At the hybrid DFT (HSE06) level, a neutral vacancy on the P sublattice (site 4 of 5) in AsB6P5 [Cm] (24-atom host supercell) (remark: doubtful: the cell, or its vacuum, may be too small for this result) shows a calculated widest gap in the density of states around EF of 1.584 eV and a calculated occupied-unoccupied gap of 1.584 eV.
According to OFR2, ErO2Rb [R-3m] (remark: doubtful) has a calculated widest gap in the density of states around EF of 0.944 eV.
According to DFT (r2SCAN), Cs2H2SSe [P1] has a calculated widest gap in the density of states around EF of 3.385 eV and a calculated occupied-unoccupied gap of 3.385 eV.
In experiments on undoped Ag2CdS4Si (Pmn21), the band gap is 2.56 eV (powder, diffuse reflectance). At the DFT (LDA) level, a Zn atom occupying a Cd lattice site in Ag2CdS4Si [Pmn21] (1 of 4 replaced) shows a calculated widest gap in the density of states around EF of 0.840 eV and a calculated occupied-unoccupied gap of 0.840 eV.
According to DFT (r2SCAN), a neutral vacancy on the O sublattice (site 1 of 7) in Cd2P2O7 (cadmium pyrophosphate) [P-1] (44-atom host supercell) has a calculated widest gap in the density of states around EF of 3.031 eV and a calculated occupied-unoccupied gap of 3.031 eV.
At the SCAN+rVV10 level, a neutral vacancy on the Sc sublattice (site 2 of 2) in AlIn3N6Sc2 [Pmm2] (48-atom host supercell) (remark: doubtful: the moment doesn't fit the electron count, so bands are partly filled on this k-mesh) shows a calculated widest gap in the density of states around EF of 0.845 eV and a calculated occupied-unoccupied gap of 0.000 eV.
According to DFT-PBEsol, CaCuLaTe3 [Cmcm] has a calculated widest gap in the density of states around EF of 0.666 eV and a calculated occupied-unoccupied gap of 0.666 eV.
According to BLYP, N substituting for O (site 2 of 2) in CuAsO4 [C2/c] (12.5% N) has a calculated widest gap in the density of states around EF of 2.163 eV.
At the hybrid DFT (HSE06) level, Sc3GaAl2N6 [P-3m1] shows a calculated widest gap in the density of states around EF of 2.114 eV and a calculated occupied-unoccupied gap of 2.114 eV.
At the DD-r²SCANH level, LaLu3O9Y2 [Cm] shows a calculated widest gap in the density of states around EF of 6.320 eV and a calculated occupied-unoccupied gap of 6.320 eV.
According to r²SCAN+D3(BJ)-ATM, a Te atom occupying a Bi lattice site in Bi2Cs2HgRb2 [R-3m] (1 of 8 replaced) has a calculated widest gap in the density of states around EF of 0.554 eV and a calculated occupied-unoccupied gap of 0.000 eV.
In experiments on undoped CuInS2 (I-42d), the band gap is 1.53 eV (bulk). According to HSEsol, a Ta atom occupying an In lattice site in CuAu-type copper indium sulfide (1 of 8 replaced) has a calculated widest gap in the density of states around EF of 1.202 eV and a calculated occupied-unoccupied gap of 0.387 eV.
At the hybrid DFT (HSE06) level, a neutral Al-on-Ga antisite defect (site 1 of 2) in Al3As7Ga4 [P1] (42-atom host supercell) shows a calculated widest gap in the density of states around EF of 2.069 eV and a calculated occupied-unoccupied gap of 2.069 eV.
At the GW (G0W0@PBEsol) level, neutral interstitial O in ordered Sn0.0625Ge0.125Si0.8125 [P-42m] (32-atom host supercell) shows a calculated widest gap in the density of states around EF of 0.826 eV and a calculated occupied-unoccupied gap of 0.826 eV.
Measurements on HgS (F-43m) find an optical gap of 0.54 eV (film, absorption edge from transmission and reflection). According to hybrid DFT (HSE06), Pt substituting for Hg in β-HgS [F-43m] (1 in 16) (remark: doubtful: a hybrid seldom loses a moment, so this one has probably kept a false state from its start) has a calculated widest gap in the density of states around EF of 0.453 eV, a calculated occupied-unoccupied gap of 0.000 eV, a net spin magnetic moment per cell of 0.000 μB and a maximum site-projected spin moment of 0.000 μB.
At the DFT-PBEsol level, a neutral Si-on-Ge antisite defect (site 1 of 2) in GeSi5 [R3] (48-atom host supercell) shows a calculated widest gap in the density of states around EF of 0.282 eV and a calculated occupied-unoccupied gap of 0.282 eV.